- PbZn$_6$Te$_7$ [R3m]: N12-SX computed lowest direct band-gap energy E$_{dir}$ 1.809 eV
- CsAgH$_2$I$_4$ [I422], lattice fixed to that of CsKH$_2$I$_4$: MS0 computed lowest direct band-gap energy E$_{dir}$ 1.222 eV
- KCa$_2$InBr$_6$ [R3], lattice fixed to that of KSr$_2$InBr$_6$: HSE06 computed lowest direct band-gap energy E$_{dir}$ 4.675 eV
- TiGeO$_4$ [P2$_1$2$_1$2], lattice fixed to that of SnGeO$_4$: AM05 computed lowest direct band-gap energy E$_{dir}$ 1.952 eV
- Mg2ScTaO6 [R3], +0.75% biaxial strain in the (0001) plane: LMBJ computed lowest direct band-gap energy E$_{dir}$ 5.860 eV
- C$_5$FeO$_5$ [C2/c], P = 3 GPa: HSE06+D3 computed lowest direct band-gap energy E$_{dir}$ 4.791 eV
- MgSiSb$_2$ [I$\bar{4}$2d]: LDA computed lowest direct band-gap energy E$_{dir}$ 0.869 eV
- BaPbSn2O6 [R32]: SCAN computed lowest direct band-gap energy E$_{dir}$ 2.300 eV
- NaZnCl$_3$ [R$\bar{3}$]: PBEsol computed lowest direct band-gap energy E$_{dir}$ 4.177 eV
- FeC$_6$Ge$_2$N$_6$ [P$\bar{3}$], P = 2 GPa: DD-RSH-CAM (remark: doubtful: the cells may differ in a second way, such as a distortion that only some of them made, so their differences needn't come from the stated change) computed lowest direct band-gap energy E$_{dir}$ 6.272 eV
- vanadium pentoxide [P$\bar{1}$], ε_[100] = -2%, uniaxial: DD-r2SCANH computed lowest direct band-gap energy E$_{dir}$ 3.773 eV [observed: unstrained V2O5 (Pmmn): smallest direct gap = 2.3 eV (powder, diffuse reflectance)]
- ZrSn3S7Se [P3m1], +3.38% shear strain between [11-20] and [1-100]: AK13 computed lowest direct band-gap energy E$_{dir}$ 1.397 eV
- Mg2Zn2S3Te [R3m], on the lattice of Mg2Cd2S3Te: HSE06 computed lowest direct band-gap energy E$_{dir}$ 1.088 eV
- C$_6$H$_{11}$NSe$_5$ [P1]: r2SCAN+D3(BJ)-ATM computed lowest direct band-gap energy E$_{dir}$ 1.664 eV
- MgIn$_2$SnO$_6$ [R3]: SCAN0 computed lowest direct band-gap energy E$_{dir}$ 4.577 eV
- lutetium titanate [C2/m], ε_[001] = -1.5%, uniaxial: r²SCAN computed lowest direct band-gap energy E$_{dir}$ 4.253 eV
- Ga2Al5P4As3 [R3m], +0.5% biaxial strain in the (10-10) plane: optPBE-vdW computed lowest direct band-gap energy E$_{dir}$ 1.556 eV
- ordered GaAs$_{0.5}$Sb$_{0.5}$ [Aem2]: WC (remark: doubtful: the gap is so narrow that the bands may be crossed or inverted) computed lowest direct band-gap energy E$_{dir}$ 0.034 eV [observed: GaAs0.5Sb0.5 (alloy, F-43m): band gap = 0.81 eV]
- In$_3$AlPAs$_3$ [Pmm2]: B3LYP computed lowest direct band-gap energy E$_{dir}$ 0.945 eV
- Ca3GeO5 [P-43m], -1.5% biaxial strain in the (001) plane: HSE06 computed lowest direct band-gap energy E$_{dir}$ 4.180 eV, total energy per atom referenced to zero strain 2.080 meV per atom, mean in-plane stress σ$_∥$ (positive = tensile) -1.433 GPa
- Cu$_2$Al$_2$S$_3$Te [C2], (100) in-plane biaxial strain of +1.5%: HSE06 computed lowest direct band-gap energy E$_{dir}$ 2.330 eV
- AuGaSe$_2$(101) surface [I$\bar{4}$2m], 5.1-Å-thick slab: r²SCAN computed lowest direct band-gap energy E$_{dir}$ 2.147 eV
- lithium niobate-type zinc metagermanate, shear strain of +5.4% between the [1$\bar{1}$00] and [11$\bar{2}$0] directions: HSE12s computed lowest direct band-gap energy E$_{dir}$ 4.092 eV
- MgPb$_2$S$_3$ [Immm]: LDA computed lowest direct band-gap energy E$_{dir}$ 1.166 eV
- BaHfTa2O8 [P-3m1]: r²SCAN computed lowest direct band-gap energy E$_{dir}$ 5.253 eV
- KTlS$_3$ [Cmc2$_1$], shear strain of +2.25% between the [001] and [010] directions: mTASK computed lowest direct band-gap energy E$_{dir}$ 2.176 eV
- Mg$_2$HfO$_4$ [C2/m]: GW (G0W0@r2SCAN) computed lowest direct band-gap energy E$_{dir}$ 6.054 eV
- CsNa2Sb [R3m]: HSE06 computed lowest direct band-gap energy E$_{dir}$ 0.729 eV, direction-averaged hole mass m$_h$ (harmonic mean) 0.496 m₀
- Mg$_3$CdHf$_4$Pt$_6$ [Pm]: HISS (remark: doubtful: the gap is so narrow that the bands may be crossed or inverted) computed lowest direct band-gap energy E$_{dir}$ 0.404 eV
- antifluorite magnesium silicide, under biaxial strain of +3% in the (110) plane, other dimensions fixed: PBEsol (remark: doubtful: the gap is so narrow that the bands may be crossed or inverted) computed lowest direct band-gap energy E$_{dir}$ 1.399 eV [observed: unstrained Mg2Si (Fm-3m): smallest direct gap = 2.17 eV]
- WMoSSe$_3$ [P2/m], 2D sheet, N = 2 layers: HSE06+D3 computed lowest direct band-gap energy E$_{dir}$ 1.925 eV
- H4Hg2P2BrCl [Pmm2]: SCAN+rVV10 computed lowest direct band-gap energy E$_{dir}$ 2.864 eV